Formula; Symmetry; Case; Functional; Result; measured
MoRu6Co; Cmm2; -1.6% uniaxial strain along [010]; GGA-PBEsol; "N(E) within ~0.2 eV of EF 0.923 states/eV per atom; E_strain 5.873 meV atom⁻¹; tension-positive uniaxial stress -8.819 GPa"; -
WNbC2; Amm2; -; AM05; N(E) within ~0.2 eV of EF 0.619 states/eV per atom; -
Hf2CP; P63/mmc; -; LAK; N(E) within ~0.2 eV of EF 0.344 states/eV per atom; -
AgSn2; P63/mmc, #194; on the lattice of AgIn2; HSE; N(E) within ~0.2 eV of EF 0.364 states/eV per atom; -
CoSi2Zr2; C2/m, #12; -; HISS; N(E) within ~0.2 eV of EF 0.408 states/eV per atom; -
GaGeMn; P4/nmm, #129; -; rSCAN; "N(E) within ~0.2 eV of EF 0.414 states/eV per atom; spin polarization P close to the Fermi level 34.83 %; maximum spin magnetic moment on a single atom 2.658 μ_B"; ordered moment = 1.66 μB (Cu2Sb type, for Mn, M(I) site)
La2Zn2Al4SiGe; Amm2; -; HISS; N(E) within ~0.2 eV of EF 0.423 states/eV per atom; -
Ag2PdSc3; P4/mmm, #123; -; GGA-PBEsol; "N(E) within ~0.2 eV of EF 0.827 states/eV per atom; polycrystalline shear modulus in the Voigt-Reuss-Hill approximation 32.72 GPa; Young's modulus (Voigt–Reuss–Hill average) 88.64 GPa; C11 129.4 GPa; C12 90.35 GPa; C13 87.28 GPa"; -
CaPdMnGe2; I-4m2; -; r²SCAN; "N(E) within ~0.2 eV of EF 0.414 states/eV per atom; spin polarization P close to the Fermi level 19.79 %; maximum spin magnetic moment on a single atom 3.829 μ_B"; -
GaNi2Ti2; Cmmm, #65; -; GGA-PBEsol; "N(E) within ~0.2 eV of EF 0.938 states/eV per atom; polycrystalline shear modulus in the Voigt-Reuss-Hill approximation 49.85 GPa; Young's modulus (Voigt–Reuss–Hill average) 133.0 GPa; Drude plasma energy ħω_p averaged over directions 4.135 eV; direction-averaged ρλ 9.205 10⁻¹⁶ Ω m²; Poisson's ratio (Hill) 0.334"; -
Hf4Ru3Zn; P4/mmm; at 4 GPa; AM05; N(E) within ~0.2 eV of EF 0.266 states/eV per atom; -
Al2Co2Si; P-3m1, #164; +2% uniaxial strain along [0001], other dimensions held; GGA-PBEsol; "N(E) within ~0.2 eV of EF 0.616 states/eV per atom; E_strain 4.560 meV atom⁻¹; tension-positive uniaxial stress 5.661 GPa"; -
fcc silver; -; +1.6% uniaxial strain along [111], other dimensions held; r²SCAN; "N(E) within ~0.2 eV of EF 0.260 states/eV per atom; average Fermi velocity 14.65 10⁵ m/s; Drude plasma energy ħω_p averaged over directions 9.269 eV; basal-plane Drude plasma energy ħω_p 9.289 eV; Drude ħω_p (c-axis component) 9.230 eV; direction-averaged ρλ 8.588 10⁻¹⁶ Ω m²"; unstrained Ag (Fm-3m): plasma energy = 9.01 eV, plasma energy = 9.2 eV (optical constants), plasma energy = 8.9 eV (Drude fit to optical data)
D022 vanadium trialuminide; -; -; r2SCAN+rVV10; "N(E) within ~0.2 eV of EF 0.208 states/eV per atom; average Fermi velocity 2.060 10⁵ m/s"; -
B2 titanium aluminide; -; -; optB86b-vdW; "N(E) within ~0.2 eV of EF 1.161 states/eV per atom; average Fermi velocity 2.686 10⁵ m/s"; -
Al2YZn2; I4/mmm, #139; -; r2SCAN+rVV10; N(E) within ~0.2 eV of EF 0.256 states/eV per atom; -